DFT results

crystalline NbYC2 on a-HfO2, interfacial oxygen 2 nm⁻² / DFT (r2SCAN) (remark: a learned potential made the glass) / work function of the separated electrode: 4.038 eV / ideal work of separation with unrelaxed surfaces: 3.220 J/m²
cobalt rhodium arsenide (CoRhAs) (space group Pnma) / r²SCAN + SOC / spin magnetisation: 0.25 T
strontium calcium nickel carbide (Sr3CaNi4C4) (space group I-42m) / DFT (PBEsol) / average volume per atom: 16.9 Å3/atom
MgFeSnF6 (space group C2) / r²SCAN+U / average volume per atom: 14.2 Å3/atom
gallium tin sulfide (Ga2Sn2S5) (space group Pna2_1) / r²SCAN+rVV10 / average volume per atom: 23.4 Å3/atom [lab value: volume 23.33 Å³/atom (diffraction)]
La3Ni2B2N3 (space group I4/mmm), (112) face, spin polarisation off / DFT (r2SCAN) / γ_surf: 0.98 J/m²
Gd3Si5/Si(100) Schottky contact, with interfacial B / DFT (r2SCAN) / specific interfacial energy: 1.09 J/m²
CaMg4SnBi2 intermetallic (space group R-3m), temperature: 900, bands: hse06, carriers: electrons, doping: 19 / r²SCAN's bands fitted to HSE06's (with spin-orbit coupling) / E_CBM − E_VBM of the bands used (HSE06+SOC): 0.36 eV
Ag2CdZn3Ga2S8 (space group P1), conduction-band electrons / HSE06 + SOC / thermoelectric power (TEP) at 900 K with doping of 1e+18 per cubic centimetre: -431 μV K⁻¹ / thermoelectric power (TEP) at 900 K with doping of 1e+19 per cubic centimetre: -239 μV K⁻¹ / thermoelectric power (TEP) at 900 K with doping of 1e+20 per cubic centimetre: -87 μV K⁻¹
MnFe2Ga3 intermetallic (space group Cmmm) / HSE03 / computed energy gap: 0.00 eV
Ca3Ga4 intermetallic (space group Immm), (103) face, outermost layer Ca, subsurface Ga / DFT (r2SCAN) / outward displacement of the outermost Ca atoms relative to the slab centre: -0.20 Å
Ba3CaPd2 intermetallic (space group C2/m) / r²SCAN+rVV10 / incompressibility: 15 GPa
cobalt nickel indium antimonide (CoNiInSb) (space group Pmn2_1) / DFT (PBEsol) / near-Fermi-level density of states (DOS, window half-width ≈ 0.4 eV): 0.694 states/eV per atom
antifluorite potassium sulfide, cell and ions relaxed in r2SCAN+rVV10 / evGW0 / computed energy gap: 4.65 eV
cubic Pt(100)/tetragonal TlAlF4(001) / r²SCAN+rVV10 (remark: this method failed a lab check: work of separation) / work of separation per unit area: 0.731 J/m²
Sc5Zn3 intermetallic (space group P4/mmm) / DFT (r2SCAN) / formation energy from the elements: -0.29 eV/atom